RaCu2ThS4 (Cm)
functional: HSE06 hybrid DFT
calculated least direct gap: 2.48 eV
calculated band gap with spin-orbit coupling: 2.32 eV

RbO3 (P21)
functional: r2SCAN meta-GGA
hole mass (at 6° from [10−1]): 9.0 m_e
hole mass (along b): 12 m_e
hole mass (at 19° from [101]): 28 m_e

MgRb2GeTe4 (I-42m), -1.6% biaxial strain in the (100) plane
functional: r2SCAN meta-GGA
remark: doubtful
mean electronic relative permittivity: 5.819
long-wavelength refractive index (mean over directions): 2.412

Ca3PBr3 (I4_132)
functional: r²SCAN+rVV10
distance to the next valence band: 0.00 eV

W2CoLi2O8 (P-1)
functional: r²SCAN+U
remark: without LO-TO splitting
highest zone-center phonon frequency: 909 cm⁻¹
measured: highest zone-centre phonon = 910 cm⁻¹ (powder, infrared absorption)

GaAgZr2 (Fm-3m)
functional: r2SCAN meta-GGA
mean Bader basin volume (Zr): 16.7 Å³
mean Bader basin volume (Ag): 22.0 Å³
mean Bader basin volume (Ga): 22.4 Å³

TaCr2LaBa2O8 (P4/mmm)
functional: r²SCAN+U
formation energy: -3.06 eV per atom

Cs2Cu(SeO4)2·4H2O (P2_1/c)
functional: HSE06 hybrid DFT
sizes of the largest moments within atomic spheres (Cu): 0.79 μB

ZnPd5Mn2 (Pbam)
functional: r²SCAN, from the optical spectrum
plasma energy of the free electrons: 4.66 eV

Ba2SrSeO6 (Fm-3m)
functional: r2SCAN meta-GGA
highest phonon frequency: 725 cm-1
mean phonon frequency: 313 cm-1
Debye temperature of the mean phonon frequency: 600 K
widest phonon gap: 119 cm-1
zero point energy: 58.2 meV/atom
isochoric specific heat at 298 K: 0.371 J/(g K)

In2Pt2CdMg (P-4m2)
functional: r2SCAN meta-GGA
density of states within about 0.4 eV of the Fermi level: 0.408 states/eV per atom
highest zone-centre vibration of the computed cell: 237.1 cm⁻¹
energy of mixing from MgPtIn and CdPtIn in the F-43m structure: -3.211 meV/atom

CuSi2P3 (Cc)
functional: r2SCAN meta-GGA
bulk modulus: 105 GPa

Mn2SrBaO6 (Fm-3m)
functional: HSE06, on the structure from r²SCAN+U, of the electrons alone, at long wavelengths
birefringence: 0.000
refractive index: 2.817

Zn2Ru2SrB (P4/mmm), (001) slab, outermost layer half a plane of Sr, subsurface Zn
functional: r2SCAN meta-GGA
surface energy: 1.12 J/m²

GdRbSiSe4 (P2_1)
functional: r²SCAN+rVV10
distance to the next valence band of its spin: 0.01 eV

AlMg2NO2 (Cmc2_1)
functional: DFT (PBEsol)
shear modulus (Hill average): 62.98 GPa
Young's modulus (Hill average): 163.9 GPa
Poisson's ratio (Hill average): 0.301
longitudinal speed of sound in a polycrystal: 8.693 km/s
transverse speed of sound in a polycrystal: 4.635 km/s

K3TlIn2Cl6 (C2/m)
functional: r²SCAN+rVV10
formation energy: -1.64 eV per atom

amorphous La2Hf2O7, Zr on Hf's site, mean over sites
functional: HSE06 hybrid DFT
remark: this method missed its lab check; a learned potential made the glass; only 1 of 6 sites gave a value
vertical level above valence band (charge +1 to 0): 2.63 eV
vertical level below conduction band (charge +1 to 0): 2.77 eV

amorphous Zr65Hf35 oxide
functional: r2SCAN meta-GGA
remark: a learned potential made the glass
static dielectric constant: 23.032

La3AgZn2 (P4/mmm), (100) surface, ending in half a plane of La over AgZn2
functional: r2SCAN meta-GGA
tensile surface stress averaged over directions: 0.2 N/m

CaSiAs2 (I-42d)
functional: TM
mean electron effective mass: 0.47 electron masses

NaCu2(SeO4)2(OH)2 (C2/m)
functional: r2SCAN meta-GGA
bulk modulus: 48 GPa

SnHf4C2Sb (P-6m2)
functional: r2SCAN meta-GGA
remark: metallic, and in good metals electrons carry most of the heat
bulk over shear modulus: 2.03
longitudinal sound speed: 4.59 km/s
transverse sound speed: 2.50 km/s
mean sound speed: 2.79 km/s
Debye temperature: 321 K
minimum lattice thermal conductivity: 0.80 W/(m K)

GaPt3La4 (Pmm2), start: r²SCAN
functional: G₀W₀@r²SCAN
quasiparticle weight Z at the Fermi level by G0W0 from r2SCAN: 0.71
narrowing of the bands at the Fermi level by G0W0 from r2SCAN: -6 %
occupied bandwidth by G0W0 from r2SCAN: 7.25 eV